r²SCAN gives ZrVP (I4/mmm, no. 139) (remark: the magnetic order is undecided) a magnetization M of 0.00 μ_B/atom. a test of r²SCAN's magnetic order (no splitting calculated) predicts that LiLaReO5 (C2/c) has an average altermagnetic splitting ⟨ΔE⟩ from HSE06 of 0.000 eV. r²SCAN+rVV10 predicts that Sr2LaP2 (P-3m1, no. 164) has a theoretical band-gap energy of 0.00 eV. r²SCAN predicts that PdSiGe (I-4m2) has a volume of 17.1 Å³ per atom. PBEsol+DMFT at 600 K with a fixed double counting, paramagnetic predicts that LuCr2Al4 (I4/mmm) (double counting: fixed, kelvin: 600) has a PM-state E_gap (DMFT) of 0.0 eV, a DMFT mass enhancement of 2.1, a DMFT-calculated electronic heat capacity coefficient per f.u. of 29.3 mJ/(mol K²), a largest PM-state long-lived site magnetic moment along one axis calculated with DMFT of 1.1 μ_B and a maximum instantaneous local moment along a single axis (DMFT) of 2.40 μ_B. r²SCAN+U predicts that K2MnO3 (Imma, no. 74) has a volume of 15.8 Å³ per atom. PBE predicts that Ca3La2Tl3 (P63/mcm) has a crystallographic density D_x of 6.13 g cm⁻³, an energy relative to competing phases of 20 meV per atom, a cohesive energy of 2.88 eV/atom and a total density of states (TDOS) at E_F of 1.19 per eV per atom. As measured, AuBe (P213) has a volume of 12.71 Å³/atom (diffraction). r²SCAN predicts that AuBe (P213) has a volume of 12.9 Å³ per atom. r²SCAN gives ScMgCu4 (F-43m) a crystallographic density D_x of 6.26 g cm⁻³, an energy relative to competing phases of -27 meV per atom, a cohesive energy of 3.78 eV/atom and a total density of states (TDOS) at E_F of 0.45 per eV per atom. r²SCAN+D4 predicts that TaNbO5 (P-1, no. 2) has a crystallographic density D_x of 7.04 g cm⁻³ and an energy relative to competing phases of 2 meV per atom. r²SCAN+U predicts that Co2O(PO4) (I4_1/amd, no. 141) has a maximum local magnetic moment of 2.60 μ_B, a spontaneous magnetization of 0.00 T, an abs(P(E_F)) of 0.0 % and a magnetic energy difference ΔE = E_other − E_FM (lowest-energy other order) of -25 meV per magnetic atom. PBE+D3(BJ) gives As substituting for Se (next to 2 Sn and 1 Zr) in ZrSnS2Se2 (Pm) (1 in 8) a lattice constant a of 5.721 Å, a b-axis length of 3.715 Å, a cell length c of 6.675 Å, a mean dopant–neighbour distance over the 3 closest atoms of 2.765 Å and a change in cell volume per atom of -0.957 %. rVV10 predicts that a sheet of GeSb2Te4 (R3m) (1 layer) has a cleaving energy of 0.46 J m-2. When KCu3S2 (C2/m) is measured, the volume is 18.23 Å³/atom (diffraction). PBE predicts that KCu3S2 (C2/m) has a volume of 18.3 Å³ per atom. rev-vdW-DF2 gives CsTlCl3 (Fm-3m) a crystallographic density D_x of 4.28 g cm⁻³ and an energy relative to competing phases of 15 meV per atom. In experiments on YB2 (P6/mmm) at ambient pressure, the volume is 12.12 Å³/atom (diffraction). r²SCAN gives AlB2-type YB2 (at 3 GPa) a volume of 11.9 Å³ per atom. r²SCAN predicts that Re3Ge3As4 (Im-3m, no. 229) has a volume of 16.9 Å³ per atom. r²SCAN gives CrF2 (I4/mmm, no. 139) a theoretical E_g^dir of 2.13 eV. r²SCAN predicts that BaCu5ZnP2 (P4/mmm, no. 123) has a magnetization M of 0.00 μ_B/atom. PBE gives the neutral yttrium vacancy in LaYNi2C4 (Pmm2, no. 25) (supercell of 32 atoms) an avg. 1NN radial relaxation around the defect (+ outward, − inward) of 0.145 Å and a largest displacement of a host atom of 0.248 Å. PBEsol gives AlIn2P2As (I-4m2, no. 119) a m_e* of 0.08 m0. a learned potential, on a structure that the potential relaxed and DFT didn't predicts that YCoSi (I41md) has a MLIP-relaxed volume (no DFT relaxation) of 17.86 Å³ per atom, a MLFF formation energy E_form of the MLFF-optimised structure without DFT re-optimisation of -0.660 eV/atom and a MLIP energy above competing phases (MLIP-relaxed structure, no DFT relaxation) of 103 meV per atom. HSE06 gives K2CuMnF8 (P4/m, no. 83) a theoretical band-gap energy of 2.96 eV. Boltzmann equation in PET-OMat, on a structure that the potential relaxed and DFT didn't predicts that Ga2UO6 (P-31m, no. 162) (temperature: 300) has a MLIP-BTE ⟨κ_lat⟩ at 300 K of 10.15 W/mK, a phonon thermal conductivity in the direction of highest conductivity at 300 K from Boltzmann transport calculations with an ML potential of 10.93 W/mK, a MLIP-BTE phonon thermal conductivity at 300 K, minimised over all directions of 9.76 W/mK, a max/min LTC anisotropy at 300 K (MLIP-BTE) of 1.12, an isotopically pure mean κ_L at 300 K (MLIP, BTE) of 10.17 W/mK and an average fractional linewidth Γ/ω at T = 300 K from the phonon BTE with an ML potential of 2.5 %.